Simulation summary

## Ba2SnPb3Te6 [Cm]
PET-MAD-S 1.6 (machine-learned potential) results
Voigt–Reuss–Hill shear modulus: 20.36 GPa
E_Hill: 51.53 GPa
highest zone-center phonon frequency of the computed cell: 123.3 cm⁻¹
enthalpy of mixing ΔH_mix from the P3̄m1 end members BaPb₂Te₃ and BaSn₂Te₃: 1.448 meV atom⁻¹
isotropic Poisson ratio (VRH): 0.266
polycrystalline longitudinal elastic wave velocity vl: 3.108 km s⁻¹

## Be2HgZn3O6 [P3m1]
GGA-PBEsol results
Voigt–Reuss–Hill shear modulus: 32.53 GPa
E_Hill: 90.78 GPa
c11: 174.9 GPa
c12: 110.7 GPa
c13: 107.4 GPa
c33: 356.2 GPa

## TiNi₅ [Cmmm]
MEAM (force field) results
Voigt–Reuss–Hill shear modulus: 92.08 GPa
E_Hill: 232.7 GPa
isotropic Poisson ratio (VRH): 0.264
polycrystalline longitudinal elastic wave velocity vl: 5.947 km s⁻¹
S-wave velocity of the polycrystalline material: 3.369 km s⁻¹
Debye temperature from elastic constants: 492.1 K

## Cu₃Ag₃Sn₂ [P2₁/m], 2:2 superlattice
PET-OMat-S (machine-learned potential) results
Voigt–Reuss–Hill shear modulus: 21.80 GPa
E_Hill: 60.22 GPa
isotropic Poisson ratio (VRH): 0.381
polycrystalline longitudinal elastic wave velocity vl: 3.528 km s⁻¹
S-wave velocity of the polycrystalline material: 1.546 km s⁻¹
Debye temperature from elastic constants: 201.7 K

## BaCaY4O8 [F-43m]
MACE-MPA-0 (machine-learned potential) results
Voigt–Reuss–Hill shear modulus: 38.61 GPa
E_Hill: 103.4 GPa
highest zone-center phonon frequency of the computed cell: 539.7 cm⁻¹
enthalpy of mixing ΔH_mix from the Fd3̄m end members BaY₂O₄ and CaY₂O₄: 5.917 meV atom⁻¹
isotropic Poisson ratio (VRH): 0.339
polycrystalline longitudinal elastic wave velocity vl: 5.898 km s⁻¹

## LiTiPtGa [F4̄3m]
GGA-PBEsol results
Voigt–Reuss–Hill shear modulus: 77.79 GPa
E_Hill: 199.0 GPa
c11: 201.7 GPa
c12: 124.2 GPa
c44: 123.7 GPa

## SrNi [P6₃/mmc]
SevenNet-0 (machine-learned potential) results
Voigt–Reuss–Hill shear modulus: 14.58 GPa
E_Hill: 39.17 GPa
c11: 55.53 GPa
c12: 29.40 GPa
c13: 34.07 GPa
c33: 74.39 GPa

## InB₃N₄ [Pm]
PET-MAD-S 1.6 (machine-learned potential) results
Voigt–Reuss–Hill shear modulus: 117.2 GPa
E_Hill: 300.3 GPa
isotropic Poisson ratio (VRH): 0.281
polycrystalline longitudinal elastic wave velocity vl: 8.887 km s⁻¹
S-wave velocity of the polycrystalline material: 4.907 km s⁻¹
Debye temperature from elastic constants: 792.6 K

## Ni₉CdIn₂ [P3̄m1]
MACE-MPA-0 (machine-learned potential) results
Voigt–Reuss–Hill shear modulus: 68.09 GPa
E_Hill: 177.5 GPa
c11: 259.7 GPa
c12: 104.9 GPa
c13: 87.40 GPa
c33: 277.4 GPa

## Cd₆STeSe₄ [C2/m]
PET-MAD-S 1.6 (machine-learned potential) results
Voigt–Reuss–Hill shear modulus: 29.14 GPa
E_Hill: 75.63 GPa
isotropic Poisson ratio (VRH): 0.298
polycrystalline longitudinal elastic wave velocity vl: 3.853 km s⁻¹
S-wave velocity of the polycrystalline material: 2.068 km s⁻¹
Debye temperature from elastic constants: 240.5 K

## CuAl₄ [R3̄m]
EAM (force field) results
Voigt–Reuss–Hill shear modulus: 31.85 GPa
E_Hill: 85.09 GPa
c11: 143.9 GPa
c12: 71.91 GPa
c13: 60.53 GPa
c33: 112.9 GPa

## TaNi₂Si₂ [I4/mmm]
MACE-MPA-0 (machine-learned potential) results
Voigt–Reuss–Hill shear modulus: 45.90 GPa
E_Hill: 126.1 GPa
c11: 184.1 GPa
c12: 164.6 GPa
c13: 137.1 GPa
c33: 251.8 GPa

## BP [P42/mnm]
GGA-PBEsol results
Voigt–Reuss–Hill shear modulus: 122.7 GPa
E_Hill: 291.4 GPa
c11: 312.7 GPa
c12: 86.02 GPa
c13: 47.10 GPa
c33: 414.3 GPa
lab value: BP (F-43m): shear modulus = 136 GPa, Young's modulus = 362 GPa (polycrystal, nanoindentation)

## vacancy-ordered double perovskite Rb₂SnCl₆ [Fm3̄m], at the lattice parameters of Cs₂SnCl₆
r²SCAN results
Voigt–Reuss–Hill shear modulus: 4.89 GPa
E_Hill: 11.93 GPa
c11: 12.36 GPa
c12: 4.42 GPa
c44: 5.62 GPa

## HfPd₂Zn [P6₃/mmc]
PET-MAD-S 1.6 (machine-learned potential) results
Voigt–Reuss–Hill shear modulus: 52.37 GPa
E_Hill: 140.8 GPa
c11: 233.6 GPa
c12: 122.4 GPa
c13: 97.21 GPa
c33: 254.5 GPa

## TiGeO₄ [I4̄], at the lattice parameters of SiGeO₄
GGA-PBEsol results
Voigt–Reuss–Hill shear modulus: 5.00 GPa
E_Hill: 13.98 GPa
c11: 38.78 GPa
c12: 7.29 GPa
c13: 21.53 GPa

## TiTe₃Se [Ama2]
SevenNet-l3i5 (machine-learned potential) results
Voigt–Reuss–Hill shear modulus: 9.61 GPa
E_Hill: 24.41 GPa
isotropic Poisson ratio (VRH): 0.270
polycrystalline longitudinal elastic wave velocity vl: 2.301 km s⁻¹
S-wave velocity of the polycrystalline material: 1.292 km s⁻¹
Debye temperature from elastic constants: 138.7 K

## MgRu₂Al₃ [P4/mmm]
SevenNet-l3i5 (machine-learned potential) results
Voigt–Reuss–Hill shear modulus: 46.58 GPa
E_Hill: 123.4 GPa
c11: 204.7 GPa
c12: 120.7 GPa
c13: 82.74 GPa
c33: 125.8 GPa

## Cr₅Cu [Cmmm]
PET-OMat-S (machine-learned potential) results
Voigt–Reuss–Hill shear modulus: 78.80 GPa
E_Hill: 197.6 GPa
isotropic Poisson ratio (VRH): 0.254
polycrystalline longitudinal elastic wave velocity vl: 5.627 km s⁻¹
S-wave velocity of the polycrystalline material: 3.232 km s⁻¹
Debye temperature from elastic constants: 468.5 K

## Ca₂AuAs [R3m]
MACE-MPA-0 (machine-learned potential) results
Voigt–Reuss–Hill shear modulus: 13.10 GPa
E_Hill: 34.89 GPa
c11: 54.90 GPa
c12: 27.74 GPa
c13: 20.37 GPa
c33: 64.36 GPa

## Cu₂Ge [Fm3̄m]
SevenNet-0 (machine-learned potential) results
Voigt–Reuss–Hill shear modulus: 11.01 GPa
E_Hill: 31.89 GPa
c11: 108.1 GPa
c12: 100.3 GPa
c44: 21.36 GPa
isotropic Poisson ratio (VRH): 0.448

## IrSb₂ [Fm3̄m]
MACE-MPA-0 (machine-learned potential) results
Voigt–Reuss–Hill shear modulus: 35.70 GPa
E_Hill: 96.97 GPa
c11: 182.1 GPa
c12: 79.80 GPa
c44: 27.96 GPa
isotropic Poisson ratio (VRH): 0.358

## ordered Sn₀.₇₅Si₀.₂₅O₂ [C222]
SevenNet-l3i5+D3(BJ) (machine-learned potential) results
Voigt–Reuss–Hill shear modulus: 57.28 GPa
E_Hill: 153.7 GPa
isotropic Poisson ratio (VRH): 0.341
polycrystalline longitudinal elastic wave velocity vl: 6.478 km s⁻¹
S-wave velocity of the polycrystalline material: 3.180 km s⁻¹
Debye temperature from elastic constants: 457.9 K

## V₂Mn₃Co [R3̄m]
SevenNet-0 (machine-learned potential) results
Voigt–Reuss–Hill shear modulus: 63.69 GPa
E_Hill: 175.6 GPa
c11: 334.6 GPa
c12: 195.0 GPa
c13: 172.4 GPa
c33: 424.8 GPa